LiAu2Sn [P63/mmc] was studied in r²SCAN, where its G-modulus equals 25 GPa and its Young's modulus E equals 67 GPa. ε-TiH₂ [I4/mmm] was studied in GGA-PBEsol, where its B_0 equals 151 GPa. Measurements on it find a bulk modulus of 142 GPa (powder, synchrotron X-ray diffraction to 90 GPa). Within r²SCAN, tantalum hydride (Ta₂H) [P4₂/mmc] is found to have a magnetic moment of 0.00 Bohr magnetons per atom. lanthanum copper cadmium phosphide (LaCuCdP₂) [P3m1] was studied in BEEF-vdW, where its ρ equals 5.70 g/cc. molybdenum tantalum carbide (MoTaC₂) [P-3m1] (with the lattice vectors of MoVC₂) was studied in PBE+SOC, where its near-Fermi-level density of states (DOS, window half-width ≈ 0.2 eV) equals 0.525 states/eV per atom and its avg. Fermi velocity v_F equals 4.148 10⁵ m/s. Within r²SCAN, LiMgPtSi [F-43m] is found to have a ρ of 7.51 g/cc, an energy above the lowest-energy combination of other phases of 13 meV per atom, an E_coh of 4.08 eV atom⁻¹ and a D(E_F) of 0.28 per eV per atom. CsNi2F6 [Fd-3m] was studied in r2SCAN+U, where its magnetization equals 0.27 T and its Fermi-level spin polarization magnitude equals 100 %. Within GGA-PBEsol, intermetallic CaAl₆ [Pm-3m] is found to have a ΔE_f of 0.53 eV atom⁻¹. Within GGA-PBEsol, MgGeN₂ [R-3m] is found to have a frequency of the lowest Γ-point optical mode (negative values denote imaginary frequencies) of 217.1 cm^-1, an average ε_∞ of 6.351, a mean long-wavelength refractive index of 2.520 and a n_e − n_o of -0.209. Co₂(SO₄)(OH)₄·H₂O [C2/c] was studied in r2SCAN+rVV10, where its magnetic moment equals 0.00 Bohr magnetons per atom. cesium sodium rhodium fluoride (Cs₂NaRhF₆) [Fm-3m] was studied in HSE, where its calculated minimum direct energy gap equals 4.43 eV. strontium technetium rhodium silicide (SrTcRhSi₂) [P4/nmm] was studied in r²SCAN, where its ρ equals 6.24 g/cc, its energy above the lowest-energy combination of other phases equals 27 meV per atom, its E_coh equals 5.27 eV atom⁻¹ and its D(E_F) equals 0.39 per eV per atom.